[r2SCAN] tetragonal Ga2MgSrZn (No. 119): elastic modulus c11 = 99.2 GPa, elastic modulus c12 = 18.3 GPa, elastic modulus c13 = 33.3 GPa, elastic modulus c33 = 92.8 GPa, elastic modulus c44 = 40.9 GPa, elastic modulus c66 = 33.0 GPa
[r2SCAN] Au (Im-3m), (110) surface: electron work function = 5.10 eV; vs experimental value: Au (fcc, Fm-3m): work function = 5.37 eV ((110) face)
[r2SCAN+rVV10 with HSE06 band edges] Ta2N(10-10) (P-31m)/Sr3SiO5(110) (P4/ncc) (remark: this method failed a lab check: a barrier's change between two metals on one substrate): n-type Schottky barrier height = 1.87 eV, p-type Schottky barrier height = 3.74 eV
[r2SCAN+rVV10] monoclinic CeLiSr2Te4 (No. 10): distance to the convex hull = 39 meV atom⁻¹, energy of cohesion = 4.23 eV/atom, ρ = 5.06 g/cm^3, formation energy per atom including spin-orbit coupling = -1.737 eV/atom
[Boltzmann equation in r2SCAN+rVV10, with Al's mass set to 69.7] trigonal Al2FeS4 (No. 164), temperature: 300, mass of: Al, mass: 69.7: mean phonon Γ/ω at room temperature (r2SCAN BTE, atomic mass of one species altered) = 2.36 %, share of κ_lat due to interband phonon tunnelling at room temperature (r2SCAN, Boltzmann equation, mass substitution on one element) = 1.37 %, 4-phonon to total scattering rate ratio τ_4ph⁻¹/τ_tot⁻¹ for heat-carrying modes with one element's mass rescaled (phonon BTE, r2SCAN, 300 K) = 7.3 %, mean free path Λ_50 at which the normalized cumulative κ_lat reaches 0.5 (r²SCAN BTE, one element's mass modified, T = 300 K) = 47.4 nm
[PET-MAD-S 1.6 (machine-learned potential)] orthorhombic AlBGaP3 (No. 20): E_form = -0.44 eV/atom
[r2SCAN] tetragonal Sb4Sc2Zn (No. 115), -1.6% isotropic strain within the (001) plane (remark: doubtful): strain energy per atom = 5.556 meV atom⁻¹
[PBEsol] rhombohedral AsBaH (No. 160): lowest zone-center optical phonon frequency (negative if imaginary) = 101.2 1/cm